Measurements on Li2Ge4O9 (Pca21, 60 atoms per cell, 298 K, diffraction) yield a cell volume V of 681.7 Å³. By experiment, one obtains for NbB (Cmcm, 8 atoms per cell, diffraction) a cell volume V of 91.09 Å³. By experiment, one obtains for Rb2SnBr6 (J1_1 (K2PtCl6 type), Fm-3m, 36 atoms per cell, diffraction) a cell volume V of 1191 Å³. By experiment, one obtains for Tb4S3(Si2O7) (I41/amd, 128 atoms per cell) a cell volume V of 1887 Å³. Measurements on LaGa2Al2 (BaAl4 type, I4/mmm, 10 atoms per cell, approximate composition, end of homogeneity range) yield a cell volume V of 204.1 Å³. By experiment, one obtains for Cs3CoCl5 (I4/mcm, 36 atoms per cell, diffraction) a cell volume V of 1207 Å³. By experiment, one obtains for Cu2CdSiS4 (Pmn21, Z = 2, single crystal, 296 K, single-crystal XRD) a cell volume V of 308.1 Å³. Measurements on Yb4Rh7Ge6 (Im-3m, 34 atoms per cell, single crystal, single-crystal X-ray diffraction) yield a cell volume V of 562.1 Å³.